Task: estimate the DFT (r2SCAN) result for La4Sn2As (I-42d).
Answer: La–As nearest-neighbor distance 3.09 Å and La–Sn nearest-neighbor distance 3.22 Å

Q: What does HSE06+D3 give for ZrSnPtSe6 (P3m1) (+1% biaxial strain in the (0001) plane)?
A: The computed lowest direct bandgap is 1.375 eV, the elastic strain energy is 2.700 meV per atom and the mean in-plane stress (negative in compression) is 1.488 GPa.

Q: What does r2SCAN with spin–orbit coupling give for Bi₂ZnCaSr (#36) (remark: The undoped crystal's own electrons and holes change the coefficient by 10 μV/K or more up to 10¹⁹ per cm³ at 300 K, up to 10²⁰ at 600 K and up to 10²⁰ at 900 K, and the second set's often at heavier doping and lower temperature too. Those values, of which some even have their sign reversed, hang on the overlap, and on giving electrons and holes the same relaxation time. r2SCAN can close a real gap. HSE06 gives these bands no gap)?
A: The undoped Seebeck coefficient at 300 K is -9 uV/K, the undoped Seebeck coefficient at 600 K is -17 uV/K and the undoped Seebeck coefficient at 900 K is -22 uV/K.

Q: What does hybrid DFT (HSE06) give for Cr_Mg in majindeite (Mo₃Mg₂O₈) (Wyckoff site 2b, x = 1/3, y = 2/3, z = 0) (remark: further charges may be stable)?
A: The (+3/+1) level relative to the valence band maximum is 0.44 eV, the (+3/+1) level's depth below the conduction band minimum is 1.46 eV, the (+1/0) level relative to the valence band maximum is 1.46 eV and the (+1/0) level's depth below the conduction band minimum is 0.45 eV.

Q: What does r2SCAN+rVV10 give for BiCoS₃ (#12)?
A: The formation energy is -0.4 eV per atom.

Q: What does TPSS give for Al₃BN₃P (#8)?
A: The near-Fermi-level density of states (DOS, window half-width ≈ 0.2 eV) is 0.026 states/eV per atom.

Q: What does DFT (PBEsol) give for VTi (#221) (remark: not the ground state; doubtful)?
A: The crystal density is 5.611 g/cc, the mean nearest-neighbour (NN) spacing is 2.668 Å, the unit-cell edge length a is 3.081 Å and the V-site bond length averaged over the 8 nearest neighbours is 2.668 Å.

Task: estimate the DFT (r2SCAN) result for Zn₄PdIr (#12).
Answer: principal EFG component V_zz at the Pd site -4.75 ×10²¹ V/m², palladium electric field gradient (EFG) asymmetry parameter 0.60, magnitude of e²qQ/h at the Pd site 75.9 MHz and highest ν_NQR(Pd) 21.4 MHz

Q: What does r2SCAN+U give for Ba₂CoB₂O₆ (#12)?
A: The B–O nearest-neighbor distance is 1.37 Å, the Co–O nearest-neighbor distance is 2.00 Å and the Ba–O nearest-neighbor distance is 2.73 Å.

Q: What does DFT (r2SCAN) give for tetragonal SiS₂ (#122)?
A: The phonon free energy at 50 K is 57 meV per atom, the phonon free energy at 100 K is 54 meV per atom, the phonon free energy at 200 K is 43 meV per atom, the phonon free energy at 298 K is 23 meV per atom, the phonon free energy at 600 K is -75 meV per atom and the phonon free energy at 1000 K is -262 meV per atom.

Q: What does DFT (r2SCAN) give for CoTaMgB₆ (#51)?
A: The mean atomic volume is 9 Å3/atom.

Q: What does r2SCAN+rVV10 give for platinum diselenide monolayer supported on bismuth(0001)?
A: The unrelaxed work of adhesion is 0.319 J/m^2, the monolayer–substrate separation is 3.109 Å, the work function Φ of the contact is 3.979 eV and the change in vacuum level upon adsorption of the 2D material is 0.536 eV.

Q: What does DFT (r2SCAN) give for Al₂Pd₄MgLa (#166)?
A: The σ_abs/V for a small spherical nanoparticle in water at λ = 400–700 nm is 31 μm²/μm³ and the σ_abs/V for a small spherical nanoparticle in water at λ = 700–1350 nm is 3.3 μm²/μm³.

Task: estimate the hybrid DFT (HSE06) result for the (010) surface of Ba2V2O7 (P-1) (ending in O over O, O, O and BaO, from the bulk band edges).
Answer: valence band maximum below the vacuum level 8.1 eV

Q: What does DFT (r2SCAN) give for BaPdO2 (Cmcm)?
A: The second-order elastic constant C44 is 34.5 GPa, the second-order elastic constant C55 is 20.0 GPa and the second-order elastic constant C66 is 16.8 GPa.

Task: estimate the PET-OMAD-S (machine-learned potential) result for ilmenite-type MgGeO₃ (uniaxial strain ∥ [0001]: +1%).
Answer: mean atomic volume 10 Å3/atom
Experimentally, unstrained MgGeO3 (R-3) has a volume of 9.67 Å³/atom (diffraction).

Task: estimate the DFT (r2SCAN) result for Pd₂LaCaSb₂ (#164).
Answer: near-Fermi-level density of states (DOS, window half-width ≈ 0.2 eV) 0.385 states/eV per atom, modulus of rigidity (Hill average) 28.31 GPa, polycrystalline Young's modulus (Hill) 74.90 GPa, elastic modulus C11 145.8 GPa, elastic modulus C12 97.42 GPa and elastic modulus C13 36.56 GPa

Task: estimate the DFT (r2SCAN) result for SnGaLiF₆ (#149).
Answer: principal EFG component V_zz at the Li site -0.013 ×10²¹ V/m², lithium electric field gradient (EFG) asymmetry parameter 0.00, magnitude of e²qQ/h at the Li site 0.013 MHz, highest ν_NQR(Li) 0.006 MHz, principal EFG component V_zz at the Ga site 0.48 ×10²¹ V/m² and gallium electric field gradient (EFG) asymmetry parameter 0.00

Q: What does DFT (r2SCAN) give for VK₃O₃S (#11)?
A: The highest lattice vibrational frequency is 925 cm^-1, the maximum longitudinal phonon frequency at the Gamma point is 925 cm^-1, the phonon band center is 266 cm^-1, the first-moment Debye temperature is 510 K, the max. phononic bandgap width is 354 cm^-1 and the ZPE is 49.4 meV per atom.

Task: estimate the r2SCAN shifted to the HSE06 gap result for Cm(OH)₂Br (#11).
Answer: energy at which direct absorption first reaches 1 per micrometre 5.57 eV, computed onset energy in excess of the band gap E_g 0.08 eV, energy at which direct absorption first reaches 10 per micrometre 5.80 eV, direct-transition absorption coefficient α(589 nm) 0.00 per μm and ideal solar conversion efficiency of a 0.5 micron thick PV cell without phonon-assisted absorption 0.0 %

Task: estimate the DFT (r2SCAN) result for AgMg₅Ca₆ (#65).
Answer: modulus of rigidity (G) 14.7 GPa, Young's modulus (Y) 37.6 GPa, Poisson's ratio 0.27, crystal density 2.15 g/cc, modulus of hydrostatic compression 27.8 GPa and universal anisotropy index (5G_V/G_R + K_V/K_R − 6) 2.8

Task: estimate the DFT (r2SCAN) result for SnSi₅ (#119) (uniaxial strain ∥ [001]: -1.5%).
Answer: unit-cell edge length a 3.986 Å, unit-cell parameter c 16.70 Å, crystal density 3.244 g/cc, mean nearest-neighbour (NN) spacing 2.403 Å, minimum distance from Sn to its nearest neighbors 2.541 Å and maximum first-shell bond length around tin 2.541 Å

Q: What does DFT (r2SCAN) give for Mg2Cu3Zn (P63/mmc)?
A: The imaginary part of the interband dielectric function at 0.5 eV is 129, the imaginary part of the interband dielectric function at 0.75 eV is 80, the imaginary part of the interband dielectric function at 1 eV is 47, the imaginary part of the interband dielectric function at 1.25 eV is 30, the imaginary part of the interband dielectric function at 1.5 eV is 22 and the imaginary part of the interband dielectric function at 2 eV is 14.

Q: What does DFT (r2SCAN) give for W₇Si₃ (#129)?
A: The crystal density is 15.41 g/cc and the DOS at the Fermi level is 0.27 per eV per atom.

Q: What does r2SCAN+U give for VFe₂O₄ (#12)?
A: The distance to the convex hull is 7 meV per atom and the crystal density is 5.00 g/cc.

Q: What does DFT (PBEsol) give for Rb2AuBr (R3m)?
A: The mean atomic volume is 40 Å3/atom.

Q: What does hybrid DFT (HSE06) give for Al₂Zr (#180) (remark: doubtful: the cell is unstable against strain in DFT)?
A: The elastic modulus C11 is 83.35 GPa, the elastic modulus C12 is 117.7 GPa, the elastic modulus C13 is 44.57 GPa, the elastic modulus C33 is 235.7 GPa and the elastic modulus C44 is -108.2 GPa.

Task: estimate the r2SCAN+rVV10 result for SrCaN (P3m1).
Answer: modulus of rigidity (G) 11.9 GPa, Young's modulus (Y) 31.9 GPa, Poisson's ratio 0.34, crystal density 2.97 g/cc, modulus of hydrostatic compression 30.5 GPa and universal anisotropy index (5G_V/G_R + K_V/K_R − 6) 24

Task: estimate the r2SCAN+U result for In₂CoTeO₈ (#65) (at a temperature of 600 K).
Answer: 50% thermal conductivity accumulation frequency at 100 nm grain size 96 cm^-1 and 90% thermal conductivity accumulation frequency at 100 nm grain size 299 cm^-1

Q: What does r2SCAN+rVV10 give for AgCo2InTe6 (P1) (remark: the magnetic order is undecided)?
A: The maximum local magnetic moment is 1.27 μ_B, the magnetization is 0.07 T, the Fermi-level spin polarization magnitude is 100 % and the lowest energy among non-FM spin configurations, referenced to FM is 0.0 meV per magnetic atom.

Task: estimate the r2SCAN+rVV10 shifted to the HSE06 gap result for PdLiCl₄ (#2).
Answer: computed onset energy in excess of the band gap E_g 0.04 eV, energy at which direct absorption first reaches 10 per micrometre 2.06 eV and ideal solar conversion efficiency of a 0.5 micron thick PV cell without phonon-assisted absorption 22.7 %

Task: estimate the hybrid DFT (HSE06) result for the Al 2p3/2 core level of Ti3AlC4 (Pm-3m).
Answer: BE relative to E_F 71.93 eV